DFT results

[r²SCAN+SOC] WC-type TeZr, +2.4% uniaxial strain along [0001], other dimensions held (remark: doubtful): density of states within about 0.2 eV of the Fermi level = 0.139 states/eV per atom
[PBE] orthorhombic BiCeRh (Pnma): net moment = 0.00 μB per atom
[HSEsol] Ga₂SSe, 2D sheet, two layers, turned 180°, S over a hollow (remark: doubtful): ionization potential = 6.00 eV
[r2SCAN] orthorhombic GaO₂Tl (Ima2): energy of formation = -1.57 eV per atom
[LDA] tetragonal Ge₂W (I4/mmm), compare: elements: volume in LDA = 14.61 Å³ per atom, formation energy in LDA = -0.030 eV per atom
[r²SCAN+rVV10] Na2PtS2 (Cmc21): density = 5.16 g/cm³, energy above competing phases = -23 meV/atom, cohesive energy = 3.92 eV/atom
[PBE] rhombohedral Nb₆V₇ (R-3m): lowest plasma frequency of any direction = 2.50 eV, highest plasma frequency of any direction = 2.68 eV, root-mean-square Fermi velocity = 1.76 10⁵ m/s, resistivity times mean free path = 14.1 10⁻¹⁶ Ω m², resistivity times mean free path, along the best axis = 14.1 10⁻¹⁶ Ω m², resistivity times mean free path, along the worst axis = 14.2 10⁻¹⁶ Ω m²
[PBE] tetragonal AlN₂Sc (P-4m2), +2% biaxial strain in the (001) plane: energy relative to the unstrained cell = 5.141 meV/atom, mean in-plane stress, positive in tension = 3.187 GPa
[r2SCAN] orthorhombic H₆K₃Pt (Cmmm): volume = 16.0 Å³ per atom
[HSE06] triclinic Br₆Cl₂TaTl (P-1): theoretical least direct gap = 2.60 eV, theoretical band gap with spin-orbit coupling = 2.42 eV
[r2SCAN] orthorhombic Ca₃Cu₃GaZn (Cmc2₁): net moment = 0.00 μB per atom
[r2SCAN] rhombohedral BiCrO₃ (R3c): largest atomic moment = 2.36 μB, magnetisation = 0.00 T, lead of parallel spins over the best other order = -24 meV per magnetic atom [expt.: BiCrO3 (C2/c): saturation moment per atom = 0.01 μB (in a saturating field, approximate weak net moment of antiferromagnet, below 120 K); BiCrO3 (monoclinic distorted perovskite, C2/c): ordered moment = 2.55 μB (powder, for Cr, neutron diffraction)]
[r²SCAN+rVV10] SrFe2OS2 (Pmmn): density = 4.20 g/cm³, energy above competing phases = -2 meV/atom, cohesive energy = 4.96 eV/atom
[r2SCAN] tetragonal AsFe₂O₅ (I4₁md): largest altermagnetic splitting = 0.29 eV
[SevenNet-l3i5 (machine-learned potential)] hexagonal Gd₂O₃ (P6/mmm): energy of formation = -3.27 eV per atom [expt.: Gd2O3 (Ia-3): formation enthalpy = -1819.6 kJ/mol (298.15 K)]
[r2SCAN] cubic In₂O₄Ra (Fd-3m): net moment = 0.00 μB per atom
[CHGNet 0.3.0 (machine-learned potential)] zinc-blende TeZn, +1% biaxial strain in the (111) plane, other dimensions held: energy relative to the unstrained cell = 2.118 meV/atom, mean in-plane stress, positive in tension = 0.987 GPa
[HSE06] orthorhombic Br₆CaSr₂ (Pbcn): theoretical band gap = 5.85 eV
[r²SCAN+U+rVV10 fit to orders, mean field] trigonal Br₂Mn (P-31m), transition: Curie: mean-field Curie temperature by the fit to orders = 124 K
[PET-OMAD-S (machine-learned potential)] wurtzite AlN (P63mc), at 20 GPa (remark: without LO-TO splitting): top optical phonon = 782 cm⁻¹ [expt.: AlN (F-43m): highest zone-centre phonon = 646 cm⁻¹ (film, infrared spectroscopic ellipsometry)]
[r²SCAN, from the optical spectrum] orthorhombic HgMg₂ (Pnma): plasma energy of the free electrons = 6.40 eV
[r2SCAN] rhombohedral As₃CaCd₄ (R-3m): volume = 24.4 Å³ per atom
[r2SCAN] cubic Pt (Fm-3m): elastic constant C44 = 61.32 GPa, Drude plasma energy (mean over directions) = 8.893 eV, resistivity times mean free path, ρλ (mean over directions) = 3.582 10⁻¹⁶ Ω m², Poisson's ratio (Hill average) = 0.407, longitudinal speed of sound in a polycrystal = 4.035 km/s, transverse speed of sound in a polycrystal = 1.598 km/s [expt.: C44 = 77 GPa (extrapolated to 0 K), plasma energy = 5.15 eV (Drude fit by eye to infrared optical constants), Poisson's ratio = 0.39 (fcc, 293 K), longitudinal speed of sound = 4.08 km/s (ultrasonic), transverse speed of sound = 1730 m/s (293 K)]
[r²SCAN, of the electrons alone, at long wavelengths] rhombohedral I₃O₉Sc (R-3): birefringence = 0.140, refractive index = 1.995 [expt.: I3O9Sc (P63): size of the birefringence = 0.219 (at 546 nm)]
[LAK] orthorhombic LiMgP (Pnma): density = 1.92 g/cm³, energy above competing phases = 11 meV/atom
[GLLB-SC] rhombohedral HgO₂Sr (R-3m): theoretical band gap = 4.58 eV
[PBEsol] LiRe2 (P63/mmc): phonon-limited resistivity at 300 K along the best direction = 17.26 μΩ cm, ratio of the highest to the lowest resistivity by direction = 2.57, resistivity at 300 K of a square wire 8 nm wide = 26.4 μΩ cm
[r2SCAN] rhombohedral Ca₂N₂Y (R-3m): energy of formation = -1.30 eV per atom
[at 0 K, the Pockels tensor] tetragonal LaNaO₂ (I4₁/amd): largest clamped Pockels coefficient r = 0.00 pm/V, largest clamped n³r over the permittivity along the field = 0.00 pm/V, clamped n³r in the best direction = 0.0 pm/V
[r²SCAN+D4] trigonal HgI₂ (P-3m1): density-of-states mass of the electrons = 1.86 mₑ, electrons' least distance to the next band, among the states near their edge = 3.61 eV, electron mass in the lightest direction = 0.45 mₑ, electron mass in the heaviest direction = 0.83 mₑ, electrons' distance to the next band at their edge = 3.85 eV, density-of-states mass of the holes = 3.57 mₑ [expt.: HgI2 (phase not stated): electron mass = 0.36 m_e (in the basal plane, polaron mass, at 5 K or lower, cyclotron resonance)]
[PBE] cubic AlTa (Pm-3m) (remark: doubtful): mean Fermi velocity = 4.059 10⁵ m/s
[at 0 K, r²SCAN] rhombohedral Ge₂I₆NaRb (R3): largest clamped Pockels coefficient r = 33.58 pm/V, largest clamped n³r = 321.9 pm/V, clamped n³r over the permittivity along the field in the best direction = 35.09 pm/V